Formula; Space group; Case; Method; Remark; Result; measured
ScRbCl₃; P6₃/mmc; -; HSEsol; -; "largest atomic moment 0.36 μB; magnetisation 0.00 T"; -
V₂ZrK₂O₈; P3̄; -; DFT-r2SCAN; -; "density-of-states mass of the electrons 4.72 mₑ; electron mass in the lightest direction 1.70 mₑ; electron mass in the heaviest direction 22.52 mₑ; electrons' distance to the next band at their edge 0.00 eV; density-of-states mass of the holes 20.69 mₑ; hole mass in the lightest direction 10.91 mₑ"; -
L12 Cu₃Pd; -; (001) in-plane biaxial strain of +1.6%; WC; -; density of states within about 0.2 eV of the Fermi level 0.375 states/eV per atom; -
L21 AlNi₂Sc; -; -; DFT-PBEsol; -; rise of pressure for each kelvin at fixed volume and 300 K by PBEsol 5.34 MPa/K; -
Ni₂TiSc₄Si; I4/mcm; -; DFT-PBE; -; "density 4.23 g/cm³; energy above competing phases 66 meV/atom; cohesive energy 4.94 eV/atom; states at Fermi level 1.14 per eV per atom"; -
LiK₂BO₃; C2; -; DFT-HSE06; -; volume 14 Å³ per atom; volume 13.66 Å³/atom (diffraction)
Ru₃Pr₃I; R3̄m; -; DFT-r2SCAN; "4f moments left out; the magnetic order is undecided"; "largest atomic moment 0.64 μB; magnetisation 0.14 T; size of the spin polarisation at Fermi level 3 %; lead of parallel spins over the best other order 0.0 meV per magnetic atom"; -
3R-GaCuO₂; -; +3.6% strain along [0001], no Poisson relaxation; DFT-PBEsol; doubtful; hole mass (harmonic mean over directions) 1.069 m_e; -